formula	space group	case	functional	remark	result	experimental value
orthorhombic ordered Sc₀.₂Ga₀.₆In₀.₂N	Imm2	-	DFT-PBEsol	-	harmonic average of the effective mass of holes over crystal directions 0.503 m_0; maximum zone-centre vibrational frequency of the computational cell 641.9 1/cm	-
double perovskite La₂MgPtO₆	-	-	DFT-r2SCAN	-	SOC-corrected cohesive energy 5.92 eV/atom	-
Zn4SSe2Te	P3m1	-	CAM-B3LYP	-	calculated Eg 3.93 eV	-
tetragonal Co₄Ir	I4/m	-	DFT-r2SCAN	-	calculated band gap with SOC 0.00 eV	-
rhombohedral CaTaP₂	R-3m	-	MS0	-	density of states within about 0.2 eV of the Fermi energy 0.496 states/eV per atom; average band velocity magnitude at EF 4.522 10⁵ m/s	-
Ta₃Ni gate on a-HfO₂	-	-	DFT-r2SCAN	a learned potential made the glass	vacuum work function of the electrode cleaved from the insulator 4.05 eV; ideal work of separation with unrelaxed surfaces 3.33 J/m²	-
Ca2V2O7	C2/m	Cl on O's site, site 2c at 0 0 0.5	r2SCAN with HSE06 band edges	further charges may be stable	zero-phonon line for hole capture in charge state 0 3.39 eV; Franck–Condon relaxation energy on hole trapping by the 0 charge state 1.06 eV; mean phonon energy of the q → q + 1 hole-capture transition with q = 0 67 meV; classical barrier for nonradiative hole capture in charge state 0 1.29 eV; Eem (radiative h⁺ capture, initial charge 0) 2.34 eV; emission FWHM at 300 K for hole capture in charge state 0 0.68 eV	-
orthorhombic BaZnSnS₄	Fdd2	-	r2SCAN+rVV10	-	average volume per atom 26.5 Å3/atom	volume 26.78 Å³/atom (diffraction)
trigonal ordered Hf₀.₅Ti₁.₅BiP	P3m1	(11-20) surface plane, 5.5 Å thick layer	PBEsol+DMFT	-	largest long-lived d-shell local moment in the paramagnetic state 0.168 Bohr magnetons; highest instantaneous on-site magnetic moment of the d electrons 1.643 Bohr magnetons; mass enhancement factor 1.159	-
monoclinic ordered Cd₀.₅Zn₀.₅Sb	P2₁/c	-	DFT-HSE06	-	calculated Eg (direct) 0.74 eV	-
SrHg(110) (Pm-3m) on a BaSiF₆(11-20) (R-3m) substrate	-	-	r2SCAN+rVV10	-	minimum distance across the interface d_min 2.60 angstrom; interface dipole barrier 0.35 eV	-
rhombohedral Y₅CN₄	R-3m	-	DFT-r2SCAN	-	logarithmic volume derivative of the magnetic moment 0.81; incompressibility K 159 GPa	-
monoclinic Ba₃MoO₆	P2₁/c	-	DFT-r2SCAN	-	shortest Mo–O bond length 1.93 angstrom; shortest Ba–O bond length 2.58 angstrom	-
Ruddlesden–Popper Sr₄Cr₃O₁₀	-	-	r2SCAN+U	-	Cr 3d orbital occupancy per atom 4.0; centre of gravity of the occupied Cr 3d states with respect to the top of the valence band -3.54 eV; O 2p orbital occupancy per atom 5.1; centre of gravity of the occupied O 2p states with respect to the top of the valence band -3.00 eV	-
orthorhombic V₆AlZn	Amm2	keeping the V₆AlSn lattice	HISS	-	calculated Eg 0.00 eV	-
Ho2ReB6	Pbam	-	DFT-r2SCAN	-	Ho 5d orbital occupancy per atom 2.1; centroid of the occupied Ho 5d PDOS (EF = 0) -3.49 eV; Re 5d orbital occupancy per atom 5.7; centroid of the occupied Re 5d PDOS (EF = 0) -2.53 eV; B 2p orbital occupancy per atom 2.5; centroid of the occupied B 2p PDOS (EF = 0) -3.89 eV	-